[r2SCAN+rVV10] P4/mmm K2PtCl4(100) on I222 Ag2BaSnS4(010): work of separation (WoS) = 0.20 J m⁻², closest atomic contact across the interface = 3.33 angstrom, interfacial dipole energy = -0.70 eV
[r²SCAN] IrSr₂N₂ (I4/mmm): shortest Ir–N distance = 1.85 angstrom, shortest Sr–N distance = 2.61 angstrom
[r²SCAN] VPdAu2 (P21/m): bulk modulus B = 152 GPa
[HISS] Heusler GaCo₂Fe: density of electronic states g(E) within roughly 0.2 eV on either side of the Fermi level = 0.417 states/eV per atom, spin polarisation in the vicinity of the Fermi level = -49.01 %, max. atomic spin moment ms = 3.334 μ_B
[r2SCAN+rVV10] OsRb₂Cl₅F (I4mm): Rb 4p orbital occupancy per atom = 6.0, DOS-weighted average of E − E_VBM over occupied Rb 4p states = -10.23 eV, Os 5d orbital occupancy per atom = 5.9, DOS-weighted average of E − E_VBM over occupied Os 5d states = -3.64 eV, Cl 3p orbital occupancy per atom = 5.5, DOS-weighted average of E − E_VBM over occupied Cl 3p states = -3.40 eV
[r²SCAN] AlTa₃C₂ MAX phase, +0.5% uniaxial deformation along [11̄00]: lowest ω_opt(Γ) (< 0 if imaginary) = 50.05 cm-1
[r2SCAN+rVV10] orthorhombic RhF₆: electron DOS effective mass = 19 m_e, effective conduction band density of states (300 K) = 2e+21 cm⁻³, CB1–CB2 separation within the CBM spin channel = 0.00 eV, hole eff. mass = 28 m_e, mdh* = 19 m_e, effective density of states in the valence band at 300 K = 2.1e+21 cm⁻³
[r²SCAN] FeNbGe (Amm2): bulk modulus B = 173 GPa
[r²SCAN] BaPd6As2 (P4/mmm): real permittivity ε′ at 633 nm = -5.6, ε2 at 633 nm = 20
[PBEsol] wurtz-kesterite ZnLi₂GeSe₄: volume per atom = 23.0 Å³/atom [measured: volume 23.15 Å³/atom (296 K, diffraction)]
[DD-RSH-CAM] Rh₄Ti₄As₃P (P4̄3m): theoretical energy band gap = 1.56 eV
[r²SCAN] PtTiO4 (I41md), at 600 K: intragranular κ_lat along the a axis (grain size 100 nm) = 5.0 W/(m·K), lattice thermal conductivity along the b axis within a single 100 nm grain = 5.0 W/(m·K), intragranular κ_lat along the c axis (grain size 100 nm) = 5.1 W/(m·K)
[r²SCAN] NiNbB (C2/m): volume per atom = 11.0 Å³/atom [measured: NiNbB (Cmcm): volume 11.41 Å³/atom (diffraction)]
[PBEsol] CdCu₂SiTe₂S₂ (Fmm2): polycrystalline longitudinal sound velocity = 4.276 km/s, polycrystalline transverse sound velocity = 2.119 km/s, Debye temperature from elastic wave velocities = 250.1 K
[r²SCAN] CuCsC₂ (P4₂/mmc): Cs 5p orbital occupancy per atom = 6.0, DOS-weighted average of E − E_VBM over occupied Cs 5p states = -7.93 eV, Cu 3d orbital occupancy per atom = 9.6, DOS-weighted average of E − E_VBM over occupied Cu 3d states = -1.39 eV, C 2p orbital occupancy per atom = 3.3, DOS-weighted average of E − E_VBM over occupied C 2p states = -2.81 eV
[r²SCAN] orthorhombic MgLiN, at T = 600 K: median mean free path Λ of thermal energy carriers = 8.3 nm, median speed of heat-carrying phonons = 5.4 km/s, median relaxation time of heat-carrying phonons = 1.2 ps